crystal, symmetry, functional, result, experiment
AgSn4Se5, I4/m, r2SCAN+rVV10, energy above hull (E_hull) 35 meV/atom; cohesive energy 3.45 eV atom⁻¹; total density of states (TDOS) at EF 0.29 per eV per atom; unrenormalized Sommerfeld coefficient γ0 6.8 mJ/(mol K²); density 6.46 g/cc; formation energy per atom including spin-orbit coupling -0.385 eV atom⁻¹, -
tetragonal Li₄RhPdTl₂, P4̄m2, r2SCAN, energy above hull (E_hull) 0.0 meV/atom; cohesive energy 2.82 eV atom⁻¹; total density of states (TDOS) at EF 0.39 per eV per atom; unrenormalized Sommerfeld coefficient γ0 7.36 mJ/(mol K²); density 8.25 g/cc; formation energy per atom including spin-orbit coupling -0.344 eV atom⁻¹, -
cubic Si₆₄F, P4̄3m, r2SCAN, energy above hull (E_hull) 49 meV/atom; cohesive energy 4.63 eV atom⁻¹; total density of states (TDOS) at EF 0.10 per eV per atom; unrenormalized Sommerfeld coefficient γ0 15.6 mJ/(mol K²); density 2.33 g/cc, -
orthorhombic Mg₃Pd₂Zn₉, Immm, r2SCAN, energy above hull (E_hull) 116 meV/atom; cohesive energy 2.11 eV atom⁻¹; total density of states (TDOS) at EF 0.33 per eV per atom; unrenormalized Sommerfeld coefficient γ0 10.9 mJ/(mol K²); density 6.42 g/cc, -
monoclinic CrCl₃, -, r2SCAN+U+rVV10, S_vib(50 K) 10.0 J/(mol K); S_vib(100 K) 33.2 J/(mol K); S_vib(200 K) 78.8 J/(mol K); S_vib(298 K) 112.8 J/(mol K); S_vib(600 K) 178.8 J/(mol K); S_vib(1000 K) 228.8 J/(mol K), "standard entropy = 122.9 J/(mol K) (298.15 K, calorimetry)"
WC-type MoN, -, PBEsol, direction-averaged CLTE at 300 K 6.746 ppm/K; mean Gruneisen parameter ⟨γ⟩ (300 K) 2.243; isobaric heat capacity at 300 K 41.10 J/(mol K); entropy S at T = 298.15 K 37.96 J/(mol K), -
Zr2Ni2Au, P4/mbm, PBEsol+DMFT, electronic specific heat coefficient 7.385 mJ/(mol K²), -
hexagonal NiPdSi, P6̄2m, "r2SCAN, harmonic, at constant volume", harmonic heat capacity CV at 298 K (r2SCAN) 67.2 J/(mol K), -